Computed values

DFT-r2SCAN gives scandium oxyfluoride (#29) a net moment of 0.00 μB per atom.

rev-vdW-DF2 gives Se5S (#13) a net moment of 0.00 μB per atom.

DFT-PBEsol predicts that CsCuZn2Se3 (#40) has a density of 5.57 g/cm³.

DFT-r2SCAN gives Gd3CuAl5 (#189) (remark: the magnetic order is undecided) a net moment of 0.00 μB per atom.

r²SCAN+rVV10 gives K2Hg2I (#194) an energy of formation of -0.75 eV per atom.

r²SCAN+rVV10 predicts that Na2SnGeSe4 (#10) has a net moment of 0.00 μB per atom.

r²SCAN+U gives Ca4Mn3O9 (Imm2) a density of 4.13 g/cm³.

DFT-r2SCAN predicts that Na5CuOTe2 (#99) has a computed band gap of 1.60 eV.

PBEsol against the same mixture predicts that Ni3SiSe (P21/m) (compare: mixture) has an energy in PBEsol above the mixture of its competing phases of 51 meV per atom.

Tersoff (force field) gives beta-cristobalite SiO2 (I-42d) (at 4 GPa) a volume of 15.1 Å³ per atom. Experimentally, SiO2 (P3121) at ambient pressure has a volume of 12.58 Å³/atom (diffraction).

phonons alone in PBEsol, at 300 K gives Th4Si3Cl2 (#164) a mean free path of electrons at 300 K of 4.5 nm.

DFT-r2SCAN predicts that C15 ThRu2 has a density of 12.94 g/cm³, an energy above competing phases of 57 meV/atom, a cohesive energy of 6.47 eV/atom and a states at Fermi level of 1.24 per eV per atom.

PBEsol on HSE06 bands with spin–orbit coupling gives AlBP2 (P3m1) (-1% biaxial strain in the (11-20) plane) an electron mobility at 300 K (mean over directions) of 818.1 cm²/(V s), an electron mobility at 300 K (in the strained plane, on average) of 690.0 cm²/(V s), an electron mobility at 300 K (normal to the strained plane) of 1074 cm²/(V s), a hole mobility at 300 K (mean over directions) of 391.1 cm²/(V s), a hole mobility at 300 K (in the strained plane, on average) of 454.1 cm²/(V s) and a hole mobility at 300 K (normal to the strained plane) of 265.2 cm²/(V s).

DFT-PBE predicts that arsenic trioxide (#14) has a density of 3.46 g/cm³, an energy above competing phases of 7 meV/atom and a cohesive energy of 4.25 eV/atom. Experimentally, As2O3 (phase not stated) has a density of 3.884 g/cm³ (specific gravity). Experimentally, As2O3 (arsenolite, Fd-3m) has a cohesive energy of 4.1007 eV per atom (0 K).

r²SCAN, of the electrons alone, at long wavelengths predicts that CsYO2 (#194) has a refractive index of 1.953 and a birefringence of 0.043.

r²SCAN+rVV10 predicts that KAs4O6(N3) (P6/mmm) (remark: without LO-TO splitting) has a top optical phonon of 2114 cm⁻¹.

DFT-HSE06 gives CsRbH2Br4 (#12) a computed least direct gap of 5.61 eV.

DFT-r2SCAN predicts that AgSb (#194) has a density of 8.03 g/cm³, an energy above competing phases of 126 meV/atom, a cohesive energy of 2.58 eV/atom and a states at Fermi level of 0.44 per eV per atom.

PBEsol with the coupling to phonons gives LuScAl2 (#225) a Sommerfeld coefficient γ of 4.20 mJ/(mol K²).

DFT (LDA) predicts that a sheet of Ga2TeSe (#160) (1-layer) has a cleavage energy of 0.17 J/m².

DFT-r2SCAN predicts that V2As3 (#12) has a density of 6.06 g/cm³, an energy above competing phases of 194 meV/atom, a cohesive energy of 3.92 eV/atom and a states at Fermi level of 0.33 per eV per atom.

DFT-r2SCAN predicts that vanadium monoxide (#12) has a density of 5.71 g/cm³ and a cohesive energy of 5.97 eV/atom. In experiments on VO (Fm-3m), the density is 5.758 g/cm³. In experiments on VO (cubic, Fm-3m), the cohesive energy is 6.1555 eV per atom (0 K).

DFT-PBEsol gives Zr3CN2 (P-3m1) a density of 7.16 g/cm³ and a states at Fermi level of 0.31 per eV per atom.

PET-MAD-S 1.6 (machine-learned potential) predicts that ZrTiHf2N4 (#119) has a lowest optical phonon at the zone centre (negative if imaginary) of 126.8 cm⁻¹.